Calculated properties

Cs$_4$PtO$_4$ (010) in C2/m (d$_{slab}$ = 13.2 Å) was studied in LDA (remark: doubtful: it includes the strain energy of another functional's geometry), where its specific surface energy equals 0.58 J/m². Electrons as charge carriers in barium magnesium orthosilicate in P6$_3$ was studied in r²SCAN+SOC, where its thermopower at room temperature for a doping level of 1e+18 cm⁻³ equals -395 uV/K, its thermopower at room temperature for a doping level of 1e+19 cm⁻³ equals -207 uV/K and its thermopower at room temperature for a doping level of 1e+20 cm⁻³ equals -71 uV/K. The (100) surface of LaFe2AlO6 in Imm2 (8.4 Å film) was studied in HSE03, where its magnetic moment per atom equals 1.00 μB/atom. A disordered solid solution of Zn$_{0.875}$Cu$_{0.125}$WO$_4$ in P2/c was studied in HSE06, where its calculated VBM–CBM gap equals 3.43 eV. Mg$_2$InRu$_3$Ir$_3$Sn$_3$ in Imm2 was studied in HISS, where its mean density of states in a window of roughly ±0.4 eV centred on E$_F$ equals 0.150 states/eV per atom and its E$_{mix}$ (ref. MgRuIrSn and InRuIrSn, both F$\bar{4}$3m) equals -45.12 meV atom⁻¹. Within TM, TiNi$_4$Cu in F$\bar{4}$3m is found to have a volume per atom of 11.5 Å3/atom. BaCaMn$_2$O$_5$ in P4/mmm (T = 300 K) was studied in r²SCAN+U, where its phonon frequency below which 50% of the heat is carried for a grain size of 100 nm equals 155 cm-1 and its phonon frequency below which 90% of the heat is carried for a grain size of 100 nm equals 307 cm-1. Sc6Rh5In in Immm was studied in r2SCAN, where its E$_f$ equals -0.92 eV per atom. Within r²SCAN+U, the (01-12) surface of CoMoF6 in R-3 (ending in half a plane of F over 2 F and CoMo, from the bulk band edges) is found to have a surface ionisation energy of 7.53 eV. Cs$_3$Rb$_3$VI$_8$ in R$\bar{3}$m was studied in r²SCAN+U+rVV10, where its μ_V equals 2.75 Bohr magnetons. LaGd$_3$S$_6$ in P2$_1$/m was studied in r2SCAN, where its calculated minimum direct energy gap equals 1.43 eV. Within r²SCAN with HSE06 band edges, substitutional N on the S site ($\mathrm{N_{S}}$) in Cu$_2$B$_2$SeS$_3$ in C2 (Wyckoff position 2b at (0, 0.72, 0.5)) is found to have an ε(0/−) − E$_v$ of 0.09 eV and an E$_c$ − ε(0/−) of 2.48 eV. cubic InP (110) covered by β-PbF$_2$ (110) was studied in r²SCAN+rVV10, where its interface separation energy equals 0.830 J/m², its shortest interatomic distance across the interface equals 2.13 Å and its interfacial dipole energy equals -0.931 eV. FeIr$_2$Al$_3$ in P4/mmm was studied in BEEF-vdW (remark: without LO-TO splitting), where its top zone-centre optical mode equals 411 cm-1. Within r²SCAN+U, Rb$_2$VF$_5$ in P4/mmm is found to have an E$_f$ of -3.19 eV per atom. Within a learned potential, non-crystalline Se$_{37.7}$Ge$_{32}$Te$_{20.3}$Ga$_{10}$ is found to have a mass density ρ$_m$ of 4.845 g/cm³, an atomic density (N) of 33.974 atoms/nm³ and an average CN of 2.962. Within r2SCAN, MgZn$_6$Se$_5$Te$_2$ in R3m (+0.8% isotropic strain within the (0001) plane) is found to have a volume per atom of 25.2 Å3/atom. LaIBr$_2$ in Cmc2$_1$ (-1% axial strain in the [100] direction) was studied in rVV10, where its volume per atom equals 34.6 Å3/atom. lead monotelluride in Cmcm was studied in HSE06, where its calculated minimum direct energy gap equals 1.40 eV, its calculated band gap including spin-orbit coupling equals 0.30 eV and its calculated smallest direct gap including spin–orbit coupling (SOC) equals 0.77 eV. In the lab, PbTe (rock salt, Fm-3m) shows a band gap of 0.19 eV (4 K, earlier experiment). In the lab, PbTe (rocksalt, Fm-3m) shows a smallest direct gap of 0.32 eV (300 K). Within HSE06, BaSi2 in P4332 (+2.4% biaxial strain in the (001) plane) (remark: doubtful: two programs disagree under PBEsol) is found to have a maximum distance from Ba to its first-shell neighbors of 3.458 Å. Bi$_2$NiPtO$_8$ in P2/m was studied in r²SCAN+U, where its D$_{calc}$ equals 9.13 g/cm³. TaAlGe in C2/c was studied in r2SCAN, where its Bader partial charge averaged over Ta sites equals 0.28 e, its Bader partial charge averaged over Al sites equals 0.47 e and its Bader partial charge averaged over Ge sites equals -0.75 e. R-3m MoB2(10-11) on Ia-3 Lu2O3(100) was studied in r²SCAN+rVV10 with HSE06 band edges (remark: this method failed a lab check: a barrier's change between two metals on one substrate), where its Schottky barrier to the conduction band equals 1.97 eV and its Schottky barrier to the valence band equals 3.75 eV. 1T-tantalum disulphide was studied in r²SCAN+rVV10, where its spectral width of the indefinite-permittivity range equals 0.39 eV and its average interband ε₂ between 800 and 2500 nm equals 5.1. Within r²SCAN+U, MnIn$_2$SbO$_8$ in Cmmm is found to have a spectral reflectance R(λ) at 450 nm of 18 %, a spectral reflectance R(λ) at 550 nm of 18 %, a spectral reflectance R(λ) at 633 nm of 16 % and a spectral reflectance R(λ) at 650 nm of 15 %. Interstitial Sn in SnGeO4 in I41md was studied in r²SCAN with HSE06 band edges (remark: further charges may be stable), where its ε(4+/2+) − E$_v$ equals 2.28 eV, its E$_c$ − ε(4+/2+) equals 0.78 eV, its ε(2+/+) − E$_v$ equals 3.00 eV, its E$_c$ − ε(2+/+) equals 0.06 eV, its ε(+/0) − E$_v$ equals 3.04 eV and its E$_c$ − ε(+/0) equals 0.01 eV. Sr2(O2)F2 in C2/m was studied in r2SCAN, where its ratio of bulk to shear moduli (K/G) equals 2.27, its longitudinal sound velocity v$_L$ equals 5.29 km/s, its shear-wave speed c$_s$ equals 2.79 km/s, its mean sound velocity v$_m$ equals 3.12 km/s, its T$_D$ equals 372 K and its lower limit of lattice thermal conductivity equals 0.97 W m⁻¹ K⁻¹. Within r2SCAN, Pd$_2$Pt$_2$Zn in Immm is found to have a calculated band gap including spin-orbit coupling of 0.00 eV. BaCa3Pb8 in R32 was studied in LDA (remark: without LO-TO splitting), where its top zone-centre optical mode equals 159 cm-1. Within r2SCAN, KLiO in Cmce is found to have an average phonon frequency of the K atoms of 127 cm-1, an average phonon frequency of the Li atoms of 484 cm-1 and an average phonon frequency of the O atoms of 296 cm-1. Within r²SCAN+rVV10 with HSE06 band edges, the As vacancy ($\mathrm{V_{As}}$) in Mg$_2$SnSiAs$_4$ in I$\bar{4}$ (at the defect's most favorable μ limit) is found to have a charge-state +3 formation energy (E$_F$ at the VB maximum) of 1.86 eV, a charge-state +2 formation energy (E$_F$ at the VB maximum) of 1.69 eV, a charge-state +1 formation energy (E$_F$ at the VB maximum) of 1.52 eV, a charge-state 0 formation energy (E$_F$ at the VB maximum) of 2.31 eV and a charge-state -1 formation energy (E$_F$ at the VB maximum) of 3.36 eV. Within band alignment (HSE06, as a correction to r²SCAN), the (001) surface of Sr2CaWO6 in P21/c (against: GaN) (remark: from the mean of two faces 1.3 eV apart; about 0.9 eV less on a face of like energy) is found to have a HSE06 limiting barrier height from GaN at the most stable surface of -0.23 eV.